DFT results

Within r2SCAN+rVV10, Pbcn AlTaO4(010) on Fd-3m Si(111) is found to have a shortest distance across the interface of 1.77 Å.

Within r2SCAN+rVV10 shifted to the HSE06 gap, K2CrP2S7 [C2/m] is found to have a calculated absorption edge offset above E<sub>g</sub> of 0.12 eV, a direct absorption onset at α = 10 μm⁻¹ of 3.58 eV, a coefficient of direct absorption for 589 nm light of 0.00 per μm and a maximum theoretical PV efficiency for a 0.5-micrometer-thick absorber (direct absorption only) of 9.2 %.

Within PBEsol, TiSb<sub>2</sub>Rh<sub>9</sub> [P-3m1] is found to have a c<sub>33</sub> of 437.8 GPa, a c<sub>44</sub> of 100.3 GPa, a Poisson's ratio ν<sub>H</sub> in the Hill approximation of 0.294, a polycrystalline longitudinal sound velocity of 5.842 km s⁻¹, an isotropic aggregate V<sub>S</sub> of 3.154 km s⁻¹ and a Debye temperature from elastic constants of 429.8 K.

LuNiO<sub>3</sub> perovskite [P2<sub>1</sub>/c] was studied in r2SCAN+U, where its stiffness matrix element C<sub>46</sub> equals 0.4 GPa.

MnGe<sub>2</sub>F<sub>6</sub> [P2<sub>1</sub>/c] was studied in r2SCAN+U, where its Mn phonon band center equals 194 cm⁻¹, its Ge phonon band center equals 178 cm⁻¹ and its F phonon band center equals 262 cm⁻¹.

Cu3Au6Zn2 [P-1] was studied in r2SCAN, where its ħω_p equals 7.76 eV, its root-mean-square Fermi velocity equals 11.5 ×10⁵ m/s, its interconnect figure of merit ρλ equals 9.60 ×10⁻¹⁶ Ω m², its ħω_p,min equals 7.44 eV, its maximum plasma energy ħω_p equals 8.29 eV and its figure of merit ρλ along the optimal transport axis equals 8.42 ×10⁻¹⁶ Ω m².

ordered CdS<sub>0.375</sub>Se<sub>0.625</sub> [R3m] was studied in PBEsol (remark: without LO-TO splitting), where its highest Γ-point phonon frequency equals 286 cm⁻¹.

Within r2SCAN, NaLaVO<sub>4</sub> [P4/nmm] (remark: not the ground state) is found to have an average volume per atom of 13 Å³ per atom.

Within r2SCAN, NaCeRhH6 [F-43m] is found to have a number of 5d electrons per cerium atom in filled states of 1.8, a centre of gravity of the occupied Ce 5d states with respect to the Fermi energy of -4.73 eV, a number of 4f electrons per cerium atom in filled states of 1.3, a centre of gravity of the occupied Ce 4f states with respect to the Fermi energy of -0.72 eV, a number of 4d electrons per rhodium atom in filled states of 8.2 and a centre of gravity of the occupied Rh 4d states with respect to the Fermi energy of -4.65 eV.

Within HSE06, K2Ca2US6 [C2/m] is found to have a calculated band gap E<sub>g</sub> of 2.5 eV.

MgCrF<sub>6</sub> [R-3] was studied in r2SCAN+U shifted to the HSE06 gap, where its long-wavelength refractive index equals 1.58, its ε<sub>∞</sub> equals 2.49, its refractive index at a wavelength of 589 nm equals 1.61, its optical anisotropy Δn in the long-wavelength limit equals 0.004, its birefringence at 589 nm equals 0.005 and its Abbe number (ν<sub>d</sub>) equals 22.

HfZr<sub>2</sub>FeCu<sub>2</sub>Al<sub>3</sub> [Amm2] was studied in r2SCAN, where its minimum Cu–Al interatomic distance equals 2.49 Å, its minimum Fe–Al interatomic distance equals 2.56 Å, its minimum Hf–Fe interatomic distance equals 2.61 Å and its minimum Zr–Fe interatomic distance equals 2.67 Å.

In experiments on KTaO3 (perovskite, Pm-3m), the formation enthalpy is -1408 kJ/mol (powder, calorimetry). Within r2SCAN, KTaO<sub>3</sub> [C2/c] is found to have a heat of formation of -2.8 eV atom⁻¹.

Within r2SCAN+rVV10, Sc<sub>5</sub>GeTe<sub>5</sub> [C2/m] is found to have a stiffness matrix element C<sub>46</sub> of 0.3 GPa.

Al<sub>6</sub>AsP<sub>5</sub> [Cm] was studied in PBEsol, where its average volume per atom equals 21 Å³ per atom.

Within r2SCAN, BiAlO<sub>3</sub> [R-3c] is found to have an absolute value of the nuclear quadrupole coupling constant of aluminum of 0.950 MHz, a highest nuclear quadrupole resonance frequency of aluminum of 0.285 MHz, a principal EFG component V<sub>zz</sub> at the O site of 1.05 ×10²¹ V/m², an asymmetry parameter η of the O EFG tensor of 0.16, an absolute value of the nuclear quadrupole coupling constant of oxygen of 0.651 MHz and a highest nuclear quadrupole resonance frequency of oxygen of 0.194 MHz.

Sc<sub>5</sub>Ru<sub>4</sub>Sn [P4/mmm] was studied in r2SCAN, where its average volume per atom equals 18 Å³ per atom.

Within r2SCAN, CaGa<sub>3</sub>Al<sub>4</sub> [P4/mmm] is found to have a bulk modulus B<sub>0</sub> of 66 GPa.

In experiments on MgO2 (Pa-3), the density is 3.3 g/cm³ and the cohesive energy is 303.6 kcal/mol, or 4.388 eV per atom (single crystal, atomization enthalpy at 298.15 K). Within r2SCAN, MgO<sub>2</sub> [Pa-3] is found to have a crystal density of 3.31 g/cm3, an energy relative to competing phases of 121 meV atom⁻¹ and a cohesion energy of 4.33 eV atom⁻¹.

Within HSE06, MnNbF6 [Fm-3m] is found to have a calculated direct gap E<sub>g</sub>^dir of 2.27 eV.

Nb<sub>4</sub>NiSi [P4/mcc] was studied in r2SCAN, where its G equals 110 GPa, its modulus of elasticity equals 280 GPa, its Poisson's ratio ν equals 0.27, its crystal density equals 7.96 g/cm3, its bulk modulus of elasticity equals 200 GPa and its universal anisotropy equals 0.03.

Within vdW-DF3-opt2, B2 RuAl [Pm-3m] (-1.5% biaxial strain in the (110) plane) is found to have a softest optical mode frequency at q = 0 (negative if unstable) of 307.9 cm⁻¹.

MnFe<sub>3</sub>Ge<sub>8</sub> [P4/mmm] was studied in r2SCAN, where its average volume per atom equals 16 Å³ per atom.

ZnPtF<sub>6</sub> [R-3] (at 600 K) was studied in r2SCAN, where its 100 × F<sub>cubic</sub>/F<sub>harmonic</sub> at classical thermal displacements equals 24, its percentage of the inverse lifetime of heat-carrying phonons due to four-phonon collisions equals 17 and its 100 × κ<sub>C</sub>/(κ<sub>P</sub> + κ<sub>C</sub>) equals 13.

Ba<sub>2</sub>Si [Pnma] was studied in r2SCAN + SOC (remark: The undoped crystal's own electrons and holes change the coefficient by 10 μV/K or more up to 10¹⁸ per cm³ at 300 K, up to 10¹⁹ at 600 K and up to 10²⁰ at 900 K, and the second set's often at heavier doping and lower temperature too. Those values, of which some even have their sign reversed, hang on the gap, and on giving electrons and holes the same relaxation time. r2SCAN usually makes a gap too narrow. HSE06 gives these bands a gap of 0.32 eV), where its S<sub>c</sub> (undoped, 300 K) equals -80 μV/K and its S<sub>c</sub> (undoped, 600 K) equals -59 μV/K.

Within r2SCAN, Li<sub>2</sub>TaSbO<sub>6</sub> [R3] is found to have an absolute value of the nuclear quadrupole coupling constant of antimony of 1.26 MHz and a highest nuclear quadrupole resonance frequency of antimony of 0.377 MHz.

Ti<sub>2</sub>TaAl [P4/mmm] was studied in r2SCAN, where its total magnetic moment per atom equals 0.0 μB per atom.

Within r2SCAN+U, CoO2 [Pnnm] is found to have an absolute value of the nuclear quadrupole coupling constant of oxygen of 1.71 MHz and a highest nuclear quadrupole resonance frequency of oxygen of 0.510 MHz.

Within PBEsol, NaYIn<sub>2</sub>I<sub>6</sub> [R3] is found to have a calculated band gap E<sub>g</sub> of 2.4 eV.

Within r2SCAN, Sc<sub>2</sub>HgTl [Fm-3m] is found to have an average QTAIM charge of Sc of 1.44 e, an average QTAIM charge of Hg of -1.45 e and an average QTAIM charge of Tl of -1.43 e.

InSbTe<sub>3</sub> [R3m] was studied in r2SCAN+rVV10, where its heat of formation equals -0.2 eV atom⁻¹.

Within r2SCAN+rVV10, Rb5AuBi2 [R-3m] is found to have a number of 6p electrons per bismuth atom in filled states of 4.5 and an occupied Bi 6p band center relative to the valence band maximum of -0.82 eV.